| Crystal | Space group | Case | Functional | Remark | Result | lab value |
|---|---|---|---|---|---|---|
| tristrontium aluminate | #139 | biaxially strained by +2.4% in the (100) plane | HSE06+BSE | - | binding energy of the lowest direct exciton 0.802 eV; refractive index at 589 nm with excitons 1.871 | unstrained Sr3Al2O6 (phase not stated): refractive index = 1.728 (at 589 nm) |
| Nb$_{4}$GaC$_{2}$ | #166 | - | r2SCAN | - | mean Bader charge (Nb) 1.12 e; mean Bader charge (Ga) -0.73 e; mean Bader charge (C) -1.87 e | - |
| C34H32N2O4 | P-1 | - | r²SCAN+rVV10 | - | field gradient Vzz (N) 2.68 ×10²¹ V/m²; field gradient's asymmetry (N) 0.29; quadrupole coupling size (N) 1.33 MHz; highest NQR line (N) 1.09 MHz | - |
| zinc blende GeSi | #216 | holes in the valence band | HSE06 with spin–orbit coupling | - | highest power factor over relaxation time (with a coefficient of at least 100 microvolt per K, 300 K) 8.8 ×10¹⁰ W/(m K² s); highest power factor over relaxation time (with a coefficient of at least 100 microvolt per K, 600 K) 33 ×10¹⁰ W/(m K² s) | - |
| monoclinic Sr$_{2}$CaWO$_{6}$ | - | single point on the r2SCAN geometry | evGW0 | - | theoretical least direct gap 5.58 eV | optical gap = 3.6 eV (at room temperature, from the onset of optical absorption) |
| PtGe/4H-SiC(0001) | - | - | r²SCAN with HSE06 band edges | this method failed its lab check | electron barrier 1.70 eV; hole barrier 1.44 eV | - |
| Ti$_{2}$GeO$_{6}$ | #72 | - | r2SCAN | - | nearest neighbours (Ge–O) 1.74 Å; nearest neighbours (Ti–O) 1.80 Å | - |
| MgZr | #164 | - | r2SCAN | - | resistivity times mean free path, ρλ (along c) 30.23 10⁻¹⁶ Ω m² | - |
| Na$_{2}$YInBr$_{6}$ | #146 | - | r²SCAN+rVV10 shifted to the HSE06 gap | - | refractive index at long wavelengths 1.89; electronic permittivity 3.56; refractive index at 589 nm 1.95; birefringence at long wavelengths 0.010; birefringence at 589 nm 0.009; Abbe number 18 | - |
| TiPdGe | P-62m | (0001) surface, ending in Ti3Ge over Pd3Ge2 | r2SCAN | - | work function 4.11 eV | - |
| Pt$_{5}$Sn | #65 | (1 0 0) facet, 10.0 Å thick film | r²SCAN+SOC | - | work function 5.22 eV | - |
| iron orthotantalate | #65 | - | r²SCAN+U | - | field gradient Vzz (Fe) 4.20 ×10²¹ V/m²; field gradient's asymmetry (Fe) 0.81; field gradient Vzz (Ta) 22.9 ×10²¹ V/m²; field gradient's asymmetry (Ta) 0.75; quadrupole coupling size (Ta) 1755 MHz; highest NQR line (Ta) 354 MHz | - |
| Cs$_{6}$Br$_{2}$ClF$_{3}$ | #12 | - | r²SCAN+rVV10 shifted to the HSE06 gap | - | onset of direct absorption at 1 per μm 5.87 eV; theoretical onset above band gap 0.13 eV; onset of direct absorption at 10 per μm 6.56 eV; direct absorption at 589 nm 0.00 per μm; efficiency of an ideal solar cell 0.5 μm thick by direct absorption 0.0 % | - |
| ZnMnSn$_{2}$O$_{6}$ | #146 | - | r²SCAN+U | - | mean spins with what they induce (Mn) 5 μB | - |
| yttrium molybdate | #15 | - | r2SCAN | - | electron effective mass 3.30 electron masses | - |
| anti-ThCr2Si2-type La$_{2}$BiO$_{2}$ | - | Cd atom occupying a Bi lattice site, site fraction 1/5 | BEEF-vdW | - | density of states within about 0.4 eV of the Fermi level 0.233 states/eV per atom | - |